When tetragonal GaPtV2 (#123) is calculated with r²SCAN, the V/N is 14.3 Å^3/atom. When tetragonal In2AuTi3 (#123) is calculated with PET-OMat-S (machine-learned potential), the V/N is 18.5 Å^3/atom. When monoclinic Sb4TeSe5 (#8) is calculated with PET-MAD-S 1.6+D3(BJ) (machine-learned potential), the V/N is 28.1 Å^3/atom. When rhombohedral TiMn2ZnO6 (#146) is calculated with HSE, the V/N is 10.3 Å^3/atom. We ran GGA-PBEsol on monoclinic GaIn2Y6P3 (#12) ((010) in-plane biaxial strain of +1%) and found that its V/N is 25.0 Å^3/atom. When cubic RhMnPo (#216) is calculated with r²SCAN, the V/N is 20.9 Å^3/atom. When tetragonal Pd9NiMg2 (#123) is calculated with r²SCAN, the V/N is 14.8 Å^3/atom. We ran HSE on cubic FeCaSrH6 (#216) and found that its V/N is 10.4 Å^3/atom. When orthorhombic AgCaGe2 (#62) is calculated with r²SCAN, the V/N is 21.3 Å^3/atom. When orthorhombic Hg2PBr (#51) is calculated with r²SCAN+rVV10, the V/N is 28.5 Å^3/atom. We ran r²SCAN+rVV10 on monoclinic AmNa3I6 (#5) and found that its V/N is 38.1 Å^3/atom. When trigonal Ir2RuSi2 (#164) is calculated with TM, the V/N is 13.9 Å^3/atom. We ran r²SCAN+rVV10 on tetragonal In4MnZnSe8 (#81) and found that its V/N is 27.2 Å^3/atom. When Sr4In3 (R-3) is calculated with r²SCAN, the V/N is 35.2 Å^3/atom. When hexagonal Dy2O3 is calculated with r²SCAN, the V/N is 13.4 Å^3/atom. When Dy2O3 (Ia-3) is measured, the volume is 15.01 Å³/atom (diffraction). We ran r²SCAN+rVV10 on Mg4MnTe5 (I-4) and found that its V/N is 33.0 Å^3/atom.